Calculated properties

Task: estimate the PBE0@PBE result for hexagonal diamond Si (P63/mmc).
Answer: calculated minimum direct energy gap 2.318 eV
Measurements on Si (Fd-3m) find a smallest direct gap of 3.48 eV.

Q: What does DFT (PBEsol) give for AuZn₃ (#221)?
A: The near-Fermi-level density of states (DOS, window half-width ≈ 0.2 eV) is 0.246 states/eV per atom, the G_Hill is 24.30 GPa, the Young's modulus (Voigt–Reuss–Hill average) is 68.23 GPa, the elastic modulus C11 is 149.9 GPa, the elastic modulus C12 is 102.7 GPa and the elastic modulus C44 is 24.80 GPa.

Task: estimate the DFT (r2SCAN) result for NaBiF₄ (#143).
Answer: density ρ 6.50 g/cm3, E_hull (compound itself excluded from the hull) -24 meV atom⁻¹ and atomisation energy per atom 3.91 eV per atom

Q: What does DFT (r2SCAN) give for Ba₂MgSi (#123)?
A: The volume is 37.1 Å^3/atom.

Task: estimate the DFT (LDA) result for rock-salt PbTe (Fm-3m) (+0.8% biaxial strain in the (111) plane).
Answer: frequency of the lowest Γ-point optical mode (negative values denote imaginary frequencies) 42.41 cm^-1

Task: estimate the the Bethe-Salpeter equation (on r2SCAN's bands) result for Cs₄AuCl₃ (#123).
Answer: S1 exciton binding energy (BSE) 0.939 eV, energy of the first bright exciton relative to the lowest singlet exciton 0.000 meV, energy of the first non-dark singlet exciton relative to the lowest singlet 0.000 meV, first bright exciton's total oscillator strength 1.57 per nm³, oscillator strength of the first bright exciton along its strongest polarization direction 4.7 per nm³ and ΔEST 670.4 meV

Task: estimate the DFT (PBEsol) result for SiGe (P-6m2).
Answer: elastic modulus C33 189.8 GPa, elastic modulus C44 43.89 GPa, Hill-averaged Poisson ratio 0.220, calculated Vickers hardness (empirical relation) 8.496 GPa, longitudinal sound velocity vl (polycrystalline) 6.303 km s⁻¹ and transverse acoustic velocity vT in polycrystalline form 3.778 km s⁻¹

Task: estimate the r2SCAN, of the electrons alone, at long wavelengths result for LuInF₆ (#148).
Answer: RI 1.432 and birefringence Δn 0.007

Q: What does r2SCAN+D4 give for In4GaN3As2 (R3m)?
A: The near-Fermi-level density of states (DOS, window half-width ≈ 0.2 eV) is 0.149 states/eV per atom.

Task: estimate the DFT (r2SCAN) result for MnFeSi₂N₄ (#4).
Answer: calculated lowest direct bandgap 1.06 eV

Q: What does optB88-vdW give for half-Heusler LiMgP?
A: The volume is 18.2 Å^3/atom.

Task: estimate the r2SCAN, for the best-conducting or the mean polarisation result for YAl (Cmcm).
Answer: lowest plasmon excitation energy (polarization-averaged or polarized along the best-conducting direction) 13.45 eV

Q: What does DFT (LDA) give for ZrO₂ (#137) (+3% uniaxial strain parallel to [110])?
A: The CBM effective mass is 0.70 mₑ.

Task: estimate the r2SCAN+rVV10 result for Hg7Sb2 (R-3m).
Answer: density ρ 11.78 g/cm3, atomisation energy per atom 1.13 eV per atom and electronic density of states at the Fermi level N(EF) 0.358 per eV per atom

Q: What does r2SCAN+U+rVV10 give for Co2CrBr6 (Pnnm)?
A: The density ρ is 4.84 g/cm3 and the E_hull (compound itself excluded from the hull) is 65 meV atom⁻¹.

Task: estimate the PBE+D3(BJ) result for In₄GaP₂Sb₃ (#160).
Answer: frequency of the lowest Γ-point optical mode (negative values denote imaginary frequencies) 24.89 cm^-1

Q: What does PET-OMat-S (machine-learned potential) give for CaZn2P2 (P-3m1)?
A: The Tr(κL)/3 at room temperature is 4.900 W m⁻¹ K⁻¹, the phonon thermal conductivity perpendicular to the c-axis at room temperature is 5.350 W m⁻¹ K⁻¹, the lattice thermal conductivity in the c direction at room temperature is 4.001 W m⁻¹ K⁻¹ and the orientation-averaged phonon thermal conductivity at room temperature for isotopically pure material is 5.033 W m⁻¹ K⁻¹.
As measured, it has a thermal conductivity of 3.3 W/(m K) (295 K, experimental lattice thermal conductivity).

Q: What does DFT (LDA) give for Mo₃Al₅ (#123) (in the unit cell of Nb₃Al₅)?
A: The near-Fermi-level density of states (DOS, window half-width ≈ 0.2 eV) is 0.883 states/eV per atom.

Q: What does r2SCAN+rVV10 give for K₂CrBr₄ (#2)?
A: The formation energy is -1.54 eV per atom.

Q: What does r2SCAN+rVV10 give for Li3GdF6 (P21/m) (remark: the magnetic order is undecided)?
A: The maximum magnetic moment on an individual atom is 6.83 μ_B, the volume magnetization μ0M is 0.77 T and the energy of the lowest non-ferromagnetic order relative to the ferromagnetic state is 0.0 meV per magnetic atom.

Task: estimate the DFT (PBE) result for PrRhBi (Pnma).
Answer: density ρ 10.24 g/cm3 and electronic density of states at the Fermi level N(EF) 0.75 per eV per atom

Q: What does PET-OMAD, Reuss's bound at 300 K (on a structure that the potential relaxed and DFT didn't) give for K₂HgSnTe₄ (#121)?
A: The Reuss bulk modulus at room temperature from a machine-learning interatomic potential is 19 GPa.

Task: estimate the optB88-vdW result for NbIr3 (Pm-3m).
Answer: volume 15.1 Å^3/atom
Measurements on it find a volume of 14.75 Å³/atom (diffraction).

Task: estimate the DFT (PBEsol) result for B2NP (P-4m2) (remark: without LO-TO splitting).
Answer: highest optical phonon frequency at Γ 910 cm^-1

Q: What does MACE-MPA-0 (machine-learned potential) give for MoRu₂Co (#123) (remark: without LO-TO splitting)?
A: The highest optical phonon frequency at Γ is 175 cm^-1.

Task: estimate the DFT (r2SCAN) result for UAl₃Si (#65).
Answer: volume 18.0 Å^3/atom

Q: What does DFT (r2SCAN) give for DyCuSb₂ (#129)?
A: The density ρ is 8.60 g/cm3, the E_hull (compound itself excluded from the hull) is 0 meV atom⁻¹ and the electronic density of states at the Fermi level N(EF) is 0.30 per eV per atom.

Task: estimate the rev-vdW-DF2 result for As₂O (#31).
Answer: magnetic moment per atom 0.00 μ_B/atom

Task: estimate the hybrid DFT (HSE06) result for Cs₂WO₄ (#62).
Answer: calculated bandgap 6.18 eV

Q: What does hybrid DFT (HSE06) give for KInS₂ (#166)?
A: The calculated lowest direct bandgap is 3.20 eV.

Task: estimate the DFT (PBE) result for PrCo₆B₃ (#155) (remark: 4f moments left out).
Answer: magnetic moment per atom 0.12 μ_B/atom

Task: estimate the vdW-DF-cx result for zinc blende CuBr.
Answer: calculated lowest direct bandgap 0.46 eV
As measured, it has a band gap of 2.94 eV (cubic, 300 K, direct).